With rVV10, we obtain for trigonal Mo2S5TeW (P3m1, No. 156) (-0.5% biaxial strain in the (0001) plane) a lowest optical phonon frequency at Γ (imaginary shown as negative) of 21.19 cm⁻¹.
Calculations on zinc-blende ZnS (F-43m) (+6.75% shear strain between [110] and [001]) with BLYP+D3(BJ) yield a lowest optical phonon frequency at Γ (imaginary shown as negative) of 274.2 cm⁻¹, a one-third of the trace of the high-frequency dielectric tensor of 5.925 and an isotropically averaged refractive index n(λ → ∞) of 2.434. Experimentally, unstrained ZnS (cubic, F-43m) has an electronic permittivity of 5.13. Experimentally, unstrained ZnS (β, cubic, F-43m) has a refractive index of 2.368 (single crystal, at 589 nm).
With PBEsol, we obtain for orthorhombic ordered Mg0.5Cd0.5O (Pmmn, No. 59) a lowest optical phonon frequency at Γ (imaginary shown as negative) of 94.00 cm⁻¹, a one-third of the trace of the high-frequency dielectric tensor of 4.832, a mean κ_lat (T = 300 K) of 6.549 W/m-K, a mean phonon thermal conductivity κph at 300 K, excluding phonon-isotope scattering of 6.606 W/m-K and an isotropically averaged refractive index n(λ → ∞) of 2.198.
With r2SCAN, we obtain for YAl2Ga2N5 (R3m) a lowest optical phonon frequency at Γ (imaginary shown as negative) of 25.28 cm⁻¹, a one-third of the trace of the high-frequency dielectric tensor of 5.583, an isotropically averaged refractive index n(λ → ∞) of 2.363 and a linear birefringence (e-ray index minus o-ray index) of -0.134.
Calculations on wurtzite OZn (+4.5% shear strain between [1-100] and [11-20]) with HSE06 yield a lowest optical phonon frequency at Γ (imaginary shown as negative) of 96.45 cm⁻¹.
With PBEsol, we obtain for rhombohedral BiCd2O6Sb (R-3, No. 148) a lowest optical phonon frequency at Γ (imaginary shown as negative) of 67.38 cm⁻¹, a one-third of the trace of the high-frequency dielectric tensor of 5.581, an isotropically averaged refractive index n(λ → ∞) of 2.362 and a linear birefringence (e-ray index minus o-ray index) of 0.053.
Calculations on Sn3CdO4 (Amm2) with r²SCAN+rVV10 yield a lowest optical phonon frequency at Γ (imaginary shown as negative) of 74.43 cm⁻¹.
With PET-MAD-S 1.6 (machine-learned potential), we obtain for MoNi (Pmma) (+4.5% shear strain between [001] and [100]) a lowest optical phonon frequency at Γ (imaginary shown as negative) of 89.89 cm⁻¹.
Calculations on cubic La4O (Pm-3m, No. 221) (-2.4% biaxial strain in the (110) plane, other dimensions held) with HISS yield a lowest optical phonon frequency at Γ (imaginary shown as negative) of 68.19 cm⁻¹.
With SevenNet-l3i5 (machine-learned potential), we obtain for Sr5CaMg2Ag4 (I4/mmm) a lowest optical phonon frequency at Γ (imaginary shown as negative) of 37.09 cm⁻¹.
Calculations on L12 Al3Zr (Pm-3m, No. 221) (at 12 GPa) with HISS yield a lowest optical phonon frequency at Γ (imaginary shown as negative) of 259.9 cm⁻¹.
Calculations on tetragonal Al2As2InP (I-4m2, No. 119) (at 3 GPa) with PBEsol yield a lowest optical phonon frequency at Γ (imaginary shown as negative) of 57.59 cm⁻¹, a mean κ_lat (T = 300 K) of 15.24 W/m-K, a κL perpendicular to c at 300 K of 17.84 W/m-K and a mean phonon thermal conductivity κph at 300 K, excluding phonon-isotope scattering of 15.26 W/m-K.
With PET-OMAD-S (machine-learned potential), we obtain for cubic In2PdRh (Fm-3m, No. 225) a lowest optical phonon frequency at Γ (imaginary shown as negative) of 104.0 cm⁻¹.
Calculations on Sn2TaNbO7 (Cm) (+3% uniaxial strain along [001], other dimensions held) with PBEsol yield a lowest optical phonon frequency at Γ (imaginary shown as negative) of 50.23 cm⁻¹, a one-third of the trace of the high-frequency dielectric tensor of 6.300 and an isotropically averaged refractive index n(λ → ∞) of 2.510.
Calculations on tetragonal SbTaTi (I4/mmm, No. 139) (+1.8% shear strain between [001] and [110]) with PBEsol yield a lowest optical phonon frequency at Γ (imaginary shown as negative) of 95.44 cm⁻¹.
Calculations on tetragonal HgMgP4Sn2 (I-4, No. 82) with r2SCAN yield a lowest optical phonon frequency at Γ (imaginary shown as negative) of 52.71 cm⁻¹.
Calculations on Lu2Hf2O7 (C2/m) (on the lattice of La2Hf2O7) with PBEsol yield a lowest optical phonon frequency at Γ (imaginary shown as negative) of 78.30 cm⁻¹.
Calculations on tetragonal Ag2CdSe4 (I4_1/a, No. 88) (at 4 GPa) with r2SCAN (remark: doubtful: the cell's symmetry or starting geometry may have kept it from a lower structure) yield a lowest optical phonon frequency at Γ (imaginary shown as negative) of 43.60 cm⁻¹.
With HSE06, we obtain for Ti2ZnGe (P4/mmm) a lowest optical phonon frequency at Γ (imaginary shown as negative) of 169.3 cm⁻¹.
With PBEsol, we obtain for Pb2BiNbO6 (C2/m) a lowest optical phonon frequency at Γ (imaginary shown as negative) of -66.82 cm⁻¹, a one-third of the trace of the high-frequency dielectric tensor of 7.784 and an isotropically averaged refractive index n(λ → ∞) of 2.790.
With PBEsol, we obtain for rhombohedral KO3Ta (R-3, No. 148) a lowest optical phonon frequency at Γ (imaginary shown as negative) of 94.82 cm⁻¹.
With SevenNet-0 (machine-learned potential), we obtain for rhombohedral Pd3Pt5 (R-3m, No. 166) a lowest optical phonon frequency at Γ (imaginary shown as negative) of 51.80 cm⁻¹.
With WC, we obtain for delafossite AgInO2 (R-3m, No. 166) (-3% uniaxial strain along [11-20], other dimensions held) a lowest optical phonon frequency at Γ (imaginary shown as negative) of 69.46 cm⁻¹.
With PBEsol, we obtain for Zr2InN (P63/mmc) (-0.75% biaxial strain in the (0001) plane) a lowest optical phonon frequency at Γ (imaginary shown as negative) of 65.65 cm⁻¹.
Calculations on trigonal CMo4NSi2 (P-3m1, No. 164) with HSE06 yield a lowest optical phonon frequency at Γ (imaginary shown as negative) of 35.70 cm⁻¹.
With MACE-MPA-0 (machine-learned potential), we obtain for trigonal CoCuGe2Hf2 (P3m1, No. 156) a lowest optical phonon frequency at Γ (imaginary shown as negative) of 97.04 cm⁻¹.
With r2SCAN, we obtain for rhombohedral Al3GaP2Sb2 (R3m, No. 160) (+3.6% shear strain between [11-20] and [1-100]) a lowest optical phonon frequency at Γ (imaginary shown as negative) of 45.92 cm⁻¹.
Calculations on monoclinic OTa6 (C2/m, No. 12) (at 5 GPa) with PBEsol yield a lowest optical phonon frequency at Γ (imaginary shown as negative) of 95.76 cm⁻¹.
Calculations on cubic CdPt3 (Pm-3m, No. 221) (on the lattice of Pt3In) with PET-MAD-S 1.6 (machine-learned potential) yield a lowest optical phonon frequency at Γ (imaginary shown as negative) of 107.5 cm⁻¹.
With r2SCAN, we obtain for Ra2AsI (R-3m) (-3% uniaxial strain along [11-20]) a lowest optical phonon frequency at Γ (imaginary shown as negative) of 49.19 cm⁻¹, a one-third of the trace of the high-frequency dielectric tensor of 5.343 and an isotropically averaged refractive index n(λ → ∞) of 2.312.
Calculations on rhombohedral KOTl (R-3m, No. 166) with LDA yield a lowest optical phonon frequency at Γ (imaginary shown as negative) of 31.71 cm⁻¹.
With LDA, we obtain for monoclinic MgO3Si (P2_1/m, No. 11) a lowest optical phonon frequency at Γ (imaginary shown as negative) of 105.8 cm⁻¹, a one-third of the trace of the high-frequency dielectric tensor of 2.780 and an isotropically averaged refractive index n(λ → ∞) of 1.667. When MgO3Si (Pbca) is measured, the electronic permittivity is 2.76 (along a, 60 K, polarised infrared reflectance). When MgO3Si (clinoenstatite) is measured, the refractive index is 1.66 (at 589 nm, single listed index).